Cs2CAs2 [C2/m]; LDA (remark: doubtful); reciprocal of the direction-averaged inverse hole effective mass 1.181 m₀
Nb5Ge [Cmmm]; r2SCAN; V/N 17.5 Å³/atom
CaRhPtO6 [P312]; optB88-vdW; DOS within ~0.2 eV of EF 0.457 states/eV per atom; spin polarisation of the electronic states near the Fermi level -25.73 %; maximum local spin moment 0.980 μB
ScSeCl [Pmmn]; r2SCAN+rVV10; E_form -2.20 eV atom⁻¹
Ca2YW2O8(AsO4) [I4_1/a]; r2SCAN; sum of the elastic compliance constants s11 and s12 at 0 K 4.45 1/TPa; elastic compliance S13 at 0 K -1.92 1/TPa; elastic compliance S33 at 0 K 8.13 1/TPa
W3O8 [Pbam]; r2SCAN+U; avg. Bader charge (W) 3.03 e; avg. Bader charge (O) -1.13 e
KEu2TaO6 [C2/m]; r2SCAN; net magnetic moment μ 1.20 μB per atom
NaCa2PuO6 [P2_1/c]; r2SCAN+U; Pu 6d electron count per atom (filled states) 1.7; occupied Pu 6d band center relative to the valence band maximum -3.22 eV; Pu 5f electron count per atom (filled states) 4.7; occupied Pu 5f band center relative to the valence band maximum -1.78 eV; O 2p electron count per atom (filled states) 4.8; occupied O 2p band center relative to the valence band maximum -1.87 eV
Ba6YCu3O11 [Cm]; r2SCAN; Pugh's ductility index (B/G) 2.29; longitudinal wave speed cL 4.67 km/s; transverse sound velocity 2.45 km/s; vm 2.74 km/s; Debye temperature 318 K; minimum lattice thermal conductivity κ_min 0.81 W/(m·K)
Ca2Os2I [P6_3/mmc]; r2SCAN+rVV10; calculated band-gap energy 0.00 eV
Mg2SnVO6 [P1]; r2SCAN+U; closest V–O contact distance 1.79 Å; closest Mg–O contact distance 1.99 Å; closest Sn–O contact distance 2.01 Å
Ca2Zr3O8 [C2/m], native Ca interstitial, under the most favorable growth conditions for the defect; r2SCAN with HSE06 band edges (remark: further charges may be stable); E_form at the VBM (q = +2) -7.15 eV; E_form at the VBM (q = +1) -2.69 eV
Cs3RbCd2Sn2Te8 [P222]; PBEsol; average electron effective mass 0.34 m₀
AlSnAsO4 [Pmc2_1]; r2SCAN+rVV10; V/N 13.1 Å³/atom
distorted inverse spinel lithium copper vanadate; r2SCAN0; μ_spin(Cu) 0.80 μB [observed: ordered moment = 0.31 μB (for Cu, by neutron diffraction, on a single crystal)]
GaSF [P3m1], sheet, 1 layer; rVV10; cleavage energy Ecl 0.52 J/m²
MgAl2Se3S [Cm]; r2SCAN+D3(BJ)-ATM; static relative permittivity 7.4
BaRuGe2 [P2_1/m]; r2SCAN; real dielectric function ε1(633 nm) 3.2; imaginary part of the dielectric function at 633 nm 17
MgMo3S4 [P-1], S vacancy, site multiplicity 2, Wyckoff letter i, coordinates 0.4, 0.21, 0.14; r2SCAN with HSE06 band edges; charge-state transition level (0/-) referenced to the VBM 1.47 eV; charge-state transition level (0/-) under the CBM 0.42 eV
HfTa5 [Cmmm]; r2SCAN; V/N 18.6 Å³/atom
K2ZnGe2O6 [C222_1]; r2SCAN shifted to the HSE06 gap; static index of refraction (electronic only) 1.66; electronic dielectric constant 2.74; refractive index at 589 nm 1.68; long-wavelength refractive-index anisotropy 0.022; double refraction for 589 nm light 0.022; V-number 45
BaAg8Al4 [I4/mmm]; r2SCAN; magnitude of e²qQ/h at the Al site 2.79 MHz; frequency of the uppermost Al NQR line 0.779 MHz
CsRb2K2H5 [C2/m]; r2SCAN (remark: doubtful); reciprocal of the direction-averaged inverse hole effective mass 0.988 m₀
SrNi6Cu6 [Immm]; r2SCAN; Ni 3d electron count per atom (filled states) 9.0; band center ε_3d − EF of occupied Ni states -1.59 eV; Cu 3d electron count per atom (filled states) 9.8; band center ε_3d − EF of occupied Cu states -2.85 eV